DFT results

C4H6Cl10Si4 (P-1, #2), at p = 8 GPa
functional: DFT-LDA
V/N: 13 A^3/atom
measured: C4H6Cl10Si4 (P-1) at ambient pressure: volume = 18.94 Å³/atom (293 K, diffraction)

CaGa2H2 (P-3m1, #164)
functional: rev-vdW-DF2
V/N: 14 A^3/atom